First-principles data

At the DFT (PBEsol) level, Hf₂CuAl (P4/mmm, no. 123) shows a lowest optical phonon at the zone centre (negative if imaginary) of 86.98 cm⁻¹, a resistivity from phonons at 300 K (in the basal plane) of 27.10 μΩ cm, a resistivity from phonons at 300 K (along c) of 47.68 μΩ cm, an electron-phonon coupling constant λ of 0.484 and an electrons' mean free path at 300 K of 5.166 nm. According to optB88-vdW, NiAs-type PtSn (P6₃/mmc, no. 194) (-3.6% equibiaxial strain in (0001)) has a volume of 20.1 Å³ per atom. Experimentally, unstrained PtSn (P63/mmc) has a volume of 19.91 Å³/atom (diffraction). According to LDA (VWN), TiNbRu₂ (P4/mmm, no. 123) has a density of states within about 0.2 eV of the Fermi level of 0.805 states/eV per atom and a mean Fermi velocity of 3.092 10⁵ m/s. At the PET-MAD-S 1.6 (machine-learned potential) level, NbW₃ (P4/mmm, no. 123) (remark: without LO-TO splitting) shows a highest zone-center phonon frequency of 229 cm⁻¹. According to a fit to the RPA's screening (on r2SCAN's bands), Na₂GeP₂S₆ (P312, no. 149) has an inverse range of the screening of 1.20 Å⁻¹. According to DFT (LDA), KScTe₂ (R-3m, no. 166) has a lowest optical phonon at the zone centre (negative if imaginary) of 97.18 cm⁻¹. At the DFT (r2SCAN) level, B2 MgAu (Pm-3m) shows a volume of 17.5 Å³ per atom. Experiment gives it a volume of 17.31 Å³/atom (diffraction). At the r2SCAN, for the best-conducting or the mean polarisation level, Nb2SeS3 (P-3m1) (remark: above a zero of ε1 at 2.38 eV that is too damped to count) shows an energy of the lowest plasmon for the best-conducting or the mean polarisation of 21.16 eV. At the r2SCAN+rVV10 level, AuCrTeSe (R3m, no. 160) shows a largest atomic moment of 2.94 μB, a magnetisation of 0.00 T and a lead of parallel spins over the best other order of -1 meV per magnetic atom. At the HSEsol level, an antimony dopant on a nickel site (Sb_Ni) in Ni₄TiSiO₈ (F-43m, no. 216) (on 1 of 8 sublattice sites) shows a calculated widest gap near the Fermi level of 2.221 eV, a calculated gap between filled and empty levels of 0.498 eV, a net spin moment of the cell of 13 μB and a largest spin moment on one atom of 1.686 μB. According to DFT (PBE), orthorhombic sodium perchlorate has a density of 2.34 g/cm³, an energy above competing phases of 61 meV/atom and a cohesive energy of 3.06 eV/atom. As measured, NaClO4 (Cmcm) has a density of 2.5 g/cm³ (orthorhombic, single crystal) and a cohesive energy of 2.818 eV per atom. According to the learned potential PET-OMATPES, at its own relaxed structure and not DFT's, Na₆Ni₅As₆ (C222, no. 21) has a volume, as a learned potential alone relaxes it of 18.81 Å³ per atom, a formation energy, as a learned potential alone relaxes it of -0.422 eV per atom and an energy above rivals, as a learned potential alone relaxes it of 30 meV per atom. According to DFT (r2SCAN), Zr₂V₃Al (P6₃/mmc, no. 194) has a largest atomic moment of 1.42 μB, a magnetisation of 0.11 T, a size of the spin polarisation at Fermi level of 12 % and a lead of parallel spins over the best other order of -3.3 meV per magnetic atom. According to DFT (PBEsol), WCu₂Pt (P4/mmm, no. 123) has a resistivity times mean free path, ρλ (mean over directions) of 6.830 10⁻¹⁶ Ω m², a resistivity times mean free path, ρλ (in the basal plane) of 5.501 10⁻¹⁶ Ω m², a resistivity times mean free path, ρλ (along c) of 13.23 10⁻¹⁶ Ω m², a Poisson's ratio (Hill average) of 0.425, a longitudinal speed of sound in a polycrystal of 4.210 km/s and a transverse speed of sound in a polycrystal of 1.520 km/s. At the HSE06 with spin-orbit coupling level, Cs₄TeO₅ (I4, no. 79) shows a spin splitting at the conduction edge in HSE06 of 0.000 meV, a band gap with spin-orbit coupling in HSE06 of 3.41 eV, a spin splitting at the valence edge in HSE06 of 0.000 meV, a Rashba coefficient of the conduction edge in HSE06 of 0.01 eV Å, a Rashba coefficient of the valence edge in HSE06 of 0.00 eV Å and an excess of the least direct gap over the band gap with spin-orbit coupling in HSE06 of 0.00 eV. According to hybrid DFT (HSE06), Be₂AlAsSe₂ (Imm2, no. 44) has a calculated band gap of 2.42 eV. According to hybrid DFT (HSE06), Bi₂TeSeS (R3m, no. 160) has a calculated band gap of 1.13 eV. At the r2SCAN+rVV10 level, SrHgCdF₆ (P-6, no. 174) shows a net magnetic moment of 0.00 μB per atom. At the r2SCAN+rVV10 level, La₂ThBe₃Si₃ (P6₃/mcm, no. 193) shows a volume of 19.9 Å³ per atom. At the hybrid DFT (HSE06) level, vacancy-ordered double perovskite cesium tellurium chloride (Fm-3m, no. 225) shows a calculated band gap of 3.29 eV. Measurements on it find an optical gap of 2.51 eV (powder, optical absorption edge). According to rev-vdW-DF2, a two-dimensional crystal of Pb₃CSe (P3m1, no. 156) (2-layer stack) has a cleavage energy of 0.48 J/m². According to DFT (r2SCAN), Tm₃Ga₂Ge₃ (Cmcm, no. 63) has a density of 9.02 g/cm³, an energy above competing phases of -11 meV/atom and a states at Fermi level of 0.24 per eV per atom. At the DFT (PBE) level, Sn substituting for Mg in PtMg2 (Fm-3m) (1 in 16) shows a density of states within about 0.4 eV of the Fermi level of 0.357 states/eV per atom. At the r2SCAN+rVV10 level, spinel Y₂CdS₄ (Fd-3m, no. 227) shows a density of 3.95 g/cm³, an energy above competing phases of 6 meV/atom and a cohesive energy of 5.14 eV/atom. Experimentally, Y2CdS4 (Fd-3m) has a density of 3.94 g/cm³ (spinel, X-ray density).